{"formula": "Zr3S", "sg": "P-6m2, No. 187", "xc": "PET-OMAD", "isochoric thermal pressure coefficient γ_V (ML potential, 300 K) [MPa/K]": 2.09}
{"formula": "vacancy-ordered double perovskite Rb2PtCl6", "sg": "Fm-3m, No. 225", "xc": "PBEsol", "modulus of rigidity (Hill average) [GPa]": 8.03, "modulus of elasticity (Hill average) [GPa]": 20.24, "C11 [GPa]": 22.49, "C12 [GPa]": 9.79, "C44 [GPa]": 9.40}
{"formula": "ScOs2SiC", "sg": "Cmcm, No. 63", "xc": "r²SCAN", "magnetization M [μB/atom]": 0.00}
{"formula": "RbIO3", "sg": "R3m", "xc": "HSE06", "computed minimum direct band gap [eV]": 3.79, "lab value": "band gap 4.0 eV (powder)"}
{"formula": "NbTe", "sg": "Fm-3m, No. 225", "xc": "PBEsol", "enthalpy of formation [eV/atom]": 0.35}
{"formula": "LaMgRh3Si", "sg": "P-6m2, No. 187", "xc": "r²SCAN", "density [g/cm³]": 7.92, "decomposition energy (negative if stable) [meV per atom]": 115, "E_coh per atom [eV/atom]": 5.20, "density of states at the Fermi level [per eV per atom]": 0.56}
{"formula": "Ga2AlP2Sb", "sg": "I-4m2, No. 119", "case": "at the lattice parameters of Ga2AlP2As", "xc": "r²SCAN", "electron band mass [m0]": 0.19}
{"formula": "InGaN2", "sg": "R3m, No. 160", "xc": "PBEsol", "volume per atom [Å³/atom]": 13.4}
{"formula": "Cd2HgS2Se", "sg": "I-4m2", "xc": "PBEsol", "lowest q = 0 optical phonon frequency ν_opt (minus sign if imaginary) [cm^-1]": 33.22, "lattice thermal conductivity at room temperature, averaged over x, y and z [W/(m·K)]": 1.999, "basal-plane (⊥ c) lattice thermal conductivity at room temperature [W/(m·K)]": 2.365, "Tr(κ_L)/3 at room temperature with zero isotopic mass variance [W/(m·K)]": 2.021}
{"formula": "LiRh2Sn", "sg": "P63/mmc", "xc": "r²SCAN", "largest atomic magnetic moment [Bohr magnetons]": 0.38, "abs(P(E_F)) [%]": 30}
{"formula": "α-SnO", "sg": "P4/nmm", "case": "sheet, 3 layers", "xc": "LDA", "cleavage energy E_cl [J m-2]": 0.51}
{"formula": "NH4NO2", "sg": "Imm2, No. 44", "xc": "HSE06+D3", "computed VBM–CBM gap [eV]": 4.42}
{"formula": "Hf2WCN2", "sg": "P3m1, No. 156", "xc": "PET-MAD-S 1.6 (machine-learned potential)", "lowest q = 0 optical phonon frequency ν_opt (minus sign if imaginary) [cm^-1]": 95.20}
{"formula": "Ni3S2", "sg": "P213, No. 198", "xc": "r²SCAN", "density [g/cm³]": 5.83, "decomposition energy (negative if stable) [meV per atom]": 129, "E_coh per atom [eV/atom]": 4.28, "density of states at the Fermi level [per eV per atom]": 0.74, "lab value": "Ni3S2 (R32): cohesive energy 4.3 eV per atom; Ni3S2 (hexagonal, R32): density 5.87 g/cm³ (298 K)"}
{"formula": "CoNiAs2", "sg": "P-3m1, No. 164", "xc": "r²SCAN", "density [g/cm³]": 8.07, "decomposition energy (negative if stable) [meV per atom]": 44, "E_coh per atom [eV/atom]": 4.00, "density of states at the Fermi level [per eV per atom]": 0.63}
{"formula": "HgPb2P2", "sg": "P-3m1, No. 164", "xc": "r²SCAN+rVV10", "enthalpy of formation [eV/atom]": 0.07}
{"formula": "CdAlSbTe", "sg": "R3m, No. 160", "xc": "r²SCAN", "ion-clamped dielectric constant (r²SCAN)": 9.03}
{"formula": "SrInGaO4", "sg": "I-4, No. 82", "xc": "HSE06", "volume per atom [Å³/atom]": 16.1}
{"formula": "GaSbO4", "sg": "P21/c, No. 14", "case": "(011)-oriented surface", "xc": "band alignment in G0W0 (on r²SCAN's bands)", "surface IP (G0W0) [eV]": 9.47, "E_vac − E_CBM (G0W0, most stable face) [eV]": 5.76}
{"formula": "TiFe6Ga6", "sg": "Immm", "xc": "r²SCAN", "largest atomic magnetic moment [Bohr magnetons]": 2.50, "μ_0M_s [T]": 0.90, "abs(P(E_F)) [%]": 38}
{"formula": "LiTaO2", "sg": "R3m, No. 160", "xc": "r²SCAN", "remark": "without LO-TO splitting", "highest Γ-point phonon frequency [cm^-1]": 640}
{"formula": "MgCd3Te4", "sg": "P-43m, No. 215", "xc": "r²SCAN+rVV10", "density [g/cm³]": 5.28, "decomposition energy (negative if stable) [meV per atom]": 86, "E_coh per atom [eV/atom]": 2.54}
{"formula": "CsCl-type LuIr", "xc": "PBEsol+SOC", "remark": "doubtful: the k-mesh, or the interpolation on it, may be too coarse", "density of states within about 0.2 eV of the Fermi energy [states/eV per atom]": 0.181, "avg. Fermi velocity v_F [10⁵ m/s]": 2.248}
{"formula": "PdSeO3", "sg": "C2/m, No. 12", "xc": "an optimally tuned hybrid (PBE-based, with a spin-orbit correction)", "min. direct gap minus E_g (optimally tuned hybrid DFT) [eV]": 0.00}
{"formula": "La2BiO4Cl", "sg": "P4mm, No. 99", "xc": "r²SCAN", "density [g/cm³]": 6.51, "decomposition energy (negative if stable) [meV per atom]": 5, "E_coh per atom [eV/atom]": 5.75}
{"formula": "AlHAsO4(OH)", "sg": "Cm", "xc": "r²SCAN+rVV10", "density [g/cm³]": 3.99, "E_coh per atom [eV/atom]": 4.61}
{"formula": "HoPd2Cu2In", "sg": "Imm2, No. 44", "case": "ISPIN = 1", "xc": "r²SCAN", "density [g/cm³]": 10.37, "density of states at the Fermi level [per eV per atom]": 0.316}
{"formula": "Mg2CdBi2", "sg": "P3m1", "xc": "r²SCAN", "magnetization M [μB/atom]": 0.00}
{"formula": "Sr3Ti2Nb2O12", "sg": "R3, No. 146", "xc": "HSE06", "computed minimum direct band gap [eV]": 3.58}
{"formula": "Ba4Nb10O25", "sg": "I-4", "xc": "r²SCAN", "density [g/cm³]": 6.17, "decomposition energy (negative if stable) [meV per atom]": 68, "E_coh per atom [eV/atom]": 6.63, "density of states at the Fermi level [per eV per atom]": 0.19}
{"formula": "GaAl2BN4", "sg": "I-42m, No. 121", "xc": "HSE06@PBE", "computed minimum direct energy gap [eV]": 4.346}
{"formula": "Ca2NF", "sg": "Fd-3m, No. 227", "xc": "r²SCAN", "magnetization M [μB/atom]": 0.00}